Computed values

| Formula | Space group | System | observed | Theory | Remark | Result |
|---|---|---|---|---|---|---|
| RbTiBr<sub>3</sub> | P-1 | - | - | r2SCAN+U+rVV10 | - | mean-field ordering temperature 486 K; Weiss constant θ -417 K; magnon energy bandwidth 213 meV; highest magnon speed 59 km/s; lowest magnon velocity 3.9 km/s |
| kyawthuite (bismuth antimonate) | - | - | volume 12.86 Å³/atom (293 K, diffraction) | optB88-vdW | - | V/N 13.4 A^3/atom |
| La<sub>2</sub>Ni<sub>4</sub>CuSn<sub>3</sub> | P-4m2 | - | - | r2SCAN meta-GGA | - | mass per unit volume 7.97 g/cm3 |
| SrH2 | P63/mmc | - | SrH2 (Pnma): cohesive energy 2.69 eV per atom; SrH2 (distorted PbCl2 type, Pnma): density 3.27 g/cm³ | r2SCAN meta-GGA | - | hull distance 45 meV atom⁻¹; atomisation energy per atom 2.77 eV per atom; mass per unit volume 3.58 g/cm3 |
| CaAgSCl | R-3m | on the lattice of CaAgSeCl | - | PET-OMat-S+D3(BJ) (machine-learned potential) | without LO-TO splitting | highest phonon wavenumber at q = 0 (without LO–TO splitting) 279 cm-1 |
| tetragonal BiOBr | P4/nmm | -4.5% biaxial strain in the (001) plane | - | rev-vdW-DF2 | doubtful | directionally averaged hole effective mass (harmonic mean) 1.206 m0 |
| hexagonal PrRu3B2 | P6/mmm | - | - | r2SCAN meta-GGA | - | resistivity temperature coefficient α at 300 K 0.37 % per K; ρ(77 K) 5.7 μΩ·cm; lowest 8 nm nanowire resistivity among the three axes at 300 K 31 μΩ·cm; current-weighted carrier mean free path ℓ (300 K) 3.5 nm; Drude relaxation time at 300 K 6.8 fs; electronic contribution to the thermal conductivity at 300 K (Wiedemann–Franz law) 21 W/mK |
| ordered Ge<sub>0.4375</sub>Si<sub>0.5625</sub> | Pm | Al<sub>Ge</sub>, site 1a at 0.63 0 0.63, in the growth that favours it most | - | r2SCAN with HSE06 band edges | - | formation energy in the 0 charge state with the Fermi level at the valence band maximum 0.75 eV; formation energy in the -1 charge state with the Fermi level at the valence band maximum 0.77 eV |
| HfRhSi | Pnma | - | - | r2SCAN meta-GGA | - | formation enthalpy -1.12 eV per atom |
| KVOBr<sub>3</sub>Cl | P1 | +0.75% biaxial strain in the (001) plane | - | optPBE-vdW | - | V/N 27.1 A^3/atom |
| Mn<sub>3</sub>GeC | Cmcm | - | - | r2SCAN meta-GGA | - | B<sub>0</sub> 127 GPa |
| Te<sub>2</sub>As<sub>2</sub>Se | - | ultrathin sheet | - | WC | - | EA 4.11 eV |
| Mo9Se11 | Cmcm | Se 3d core level, reference: 2H-NbSe2, in space group 194 | - | r2SCAN meta-GGA | - | core-level binding energy referenced to the Fermi level 53.31 eV; XPS binding energy shift 0.21 eV; initial-state component of the XPS chemical shift 0.20 eV; final-state contribution to the core-level shift 0.01 eV |
| KPbBiCl<sub>6</sub> | P-31c | - | - | r2SCAN shifted to the HSE06 gap with spin–orbit coupling | - | refractive index at 589 nm (E ⊥ c) 2.03; refractive index at 589 nm for light polarized along c 1.98 |
| CaPd<sub>2</sub>Zn<sub>2</sub> | I4/mmm | - | - | r2SCAN meta-GGA | - | avg. Bader charge (Ca) 1.45 e; avg. Bader charge (Pd) -0.83 e; avg. Bader charge (Zn) 0.11 e |
| Sr<sub>2</sub>CaPd<sub>8</sub>Pt | R-3m | - | - | r2SCAN meta-GGA | - | unscreened Drude plasma energy 2.90 eV; minimum unscreened plasma energy over polarizations 2.22 eV; lowest plasmon energy ħω_pl 8.87 eV; plasmonic quality factor −ε<sub>1</sub>/ε<sub>2</sub> at 633 nm 0.34; absorptance averaged over the solar spectrum in the opaque limit 39 %; visible light transmittance of a 10 nm film 28 % |
| SnS2 | R-3m | Ni on Sn's site, site 6c at 0 0 0.44, in the growth that favours it most | - | r2SCAN+rVV10 with HSE06 band edges | further charges may be stable | E<sub>form</sub> (E<sub>F</sub> at midgap) 0.99 eV |
| GdLuS<sub>3</sub> | Cmcm | - | - | r2SCAN meta-GGA | - | c-axis hole mass m<sub>h</sub>,c 0.35 m0; effective hole mass parallel to b 1.4 m0; hole effective mass along a 1.6 m0 |
| Y<sub>4</sub>CoSe<sub>3</sub> | P2/c | - | - | r2SCAN meta-GGA | - | site magnetic moment (max.) 0.91 μ_B; μ<sub>0M</sub> 0.00 T; energy of the lowest non-ferromagnetic order relative to the ferromagnetic state -155 meV per magnetic atom |
| F-43m CdS(110) on F-43m CdTe(110) | - | - | the interface of CdTe with CdS: valence band offset 0.94 eV (in size), conduction band offset 0.03 eV (CdTe's edge is the higher, approximate, actual solar-cell interface) | r2SCAN+rVV10 with HSE06 band edges | - | valence band offset ΔE<sub>v</sub> (positive if lower in CdTe) -0.72 eV; conduction band offset ΔE<sub>c</sub> (positive if lower in CdTe) 0.10 eV |
| Co<sub>3</sub>RuB<sub>5</sub> | P-1 | gap: HSE06, wavelength: 248, period: 100, width: 30, height: 150 | - | Meep, on r2SCAN | - | WGP extinction ratio at 248 nm 39.4 dB; optical transmission through the wire-grid polarizer (WGP) at 248 nm 43 % |
| Na<sub>2</sub>PbNpI<sub>8</sub> | P2/m | - | - | r2SCAN+U | - | hull distance 55 meV atom⁻¹; mass per unit volume 4.82 g/cm3 |
| Na(110) [Im-3m]/W<sub>5</sub>Si<sub>3</sub>(110) [I4/mcm] stack | - | - | - | r2SCAN+rVV10 | - | interface separation energy 1.50 J/m^2; minimum interfacial distance 2.99 Å; contact potential difference -1.80 eV |
| Ca2Zn4Ga3Sn | P-4m2 | - | - | r2SCAN meta-GGA | - | V/N 19.8 A^3/atom |
| ZnGa<sub>2</sub>Te<sub>3</sub>Se | P1 | - | - | r2SCAN meta-GGA | signs depend on the cell's orientation | SHG coefficient d<sub>14</sub> -81.7 pm/V; SHG coefficient d<sub>32</sub> -18.3 pm/V; SHG coefficient d<sub>13</sub> -11.6 pm/V; SHG coefficient d<sub>16</sub> 9.78 pm/V; SHG coefficient d<sub>22</sub> -8.46 pm/V; SHG coefficient d<sub>11</sub> -5.99 pm/V |
| La2SiO5 | C2/c | F on O's site, site 4e at 0 0.25 0.25, in the growth that favours it most | - | r2SCAN with HSE06 band edges | - | E<sub>form</sub> (E<sub>F</sub> at midgap) -0.79 eV |
| FeVMoO<sub>7</sub>(101) | P-1 | terminated by O (out of FeO<sub>2</sub>), with Mo, 2 O, O, FeO (out of FeO<sub>2</sub>) and 2 O beneath, from the bulk band edges | - | HSE06 hybrid DFT | - | surface EA 5.89 eV |
| Sr<sub>6</sub>PdAu<sub>2</sub>N | P2<sub>1</sub>/c | - | - | r2SCAN meta-GGA | - | V<sub>zz</sub>(N) 1.00 ×10²¹ V/m²; N-site field-gradient asymmetry parameter 0.54; magnitude of e²qQ/h at the N site 0.492 MHz; highest NQR transition frequency for N 0.436 MHz |
| BeO (beryllia) | P4<sub>2</sub>/mnm | - | volume 6.97 Å³/atom (diffraction) | MN15 | - | V/N 7.2 A^3/atom |
| Te2Br | Pnma | - | - | r2SCAN+rVV10 | - | elastic stiffness C11 25.1 GPa; elastic stiffness C12 9.7 GPa; elastic stiffness C13 12.8 GPa; elastic stiffness C22 70.0 GPa; elastic stiffness C23 22.8 GPa; elastic stiffness C33 33.4 GPa |
| AgCdGaTe<sub>3</sub> | Cc | - | - | DFT (PBEsol) | doubtful: it relaxed to a cell whose proportions differ from the given one's by over 8% | formation enthalpy -0.27 eV per atom |
| LaYAuZn | P4mm | Au<sub>Y</sub><sup>0</sup>, 32-atom cell | - | r2SCAN meta-GGA | - | average outward relaxation of the first-neighbor shell around the defect 0.064 Å; greatest distance moved by any host atom 0.710 Å |